DFT results

Q: What does GGA-PBEsol give for MgP4SrZn4 [C2/m, no. 12]?
A: The ρ_calc is 4.45 g/cm^3.

Q: What does GGA-PBEsol give for an isolated Sn atom in bulk Cu subjected to −0.8 GPa at 380 °C (remark: positive pressure is hydrostatic tension)?
A: The binding energy between a solute atom and a vacancy is 0.372 eV and the exchange activation energy is 0.415 eV.

Q: What does GGA-PBEsol give for rutile GeO2 ((001) plane strained biaxially by +1%, remaining dimensions unchanged) (remark: doubtful)?
A: The calculated bandgap is 1.4 eV.
When unstrained GeO2 (rutile, P42/mnm) is measured, the band gap is 4.68 eV (10 K, optical absorption).

Q: What does MACE-MPA-0 (machine-learned potential) give for GePb3Sn2 [Cm, no. 8]?
A: The Voigt–Reuss–Hill shear modulus is 8.30 GPa, the polycrystalline Young's modulus (Hill) is 22.85 GPa, the Voigt-Reuss-Hill Poisson ratio ν_VRH is 0.377, the longitudinal wave velocity of the polycrystalline aggregate is 2.448 km/s, the polycrystalline shear wave velocity is 1.087 km/s and the Θ_D (elastic) is 109.9 K.

Q: What does r²SCAN give for Au3Ca4Pd5 [P2/m, no. 10]?
A: The atomic volume is 20 A^3/atom.

Task: estimate the r²SCAN+rVV10 result for CuMnSe2 [Pna2_1, no. 33].
Answer: ρ_calc 5.24 g/cm^3, energy relative to competing phases 59 meV per atom, cohesive energy E_c 3.77 eV atom⁻¹ and electronic density of states at the Fermi level N(E_F) 0.38 per eV per atom

Q: What does the learned potential PET-OMATPES, at its own relaxed structure and not DFT's give for F2NaO6Tl3V2 [P-3m1, no. 164]?
A: The MLIP-optimized volume is 16.90 A^3/atom, the formation energy of the structure optimised solely with a machine-learnt potential is -2.133 eV atom⁻¹ and the energy above hull after MLIP-only relaxation is 28 meV per atom.

Task: estimate the HSE06 defect energies in mass action result for InSe containing 10^17.6 Cd atoms/cm³, grown at 650 °C and anion richness 0.85 (0 = anion-poor, 1 = anion-rich).
Answer: common logarithm of the number of holes per cubic centimeter 16.93, log₁₀ of the solubility C_sol in cm⁻³ 17.26 and supersaturation in energy terms 0.0977 eV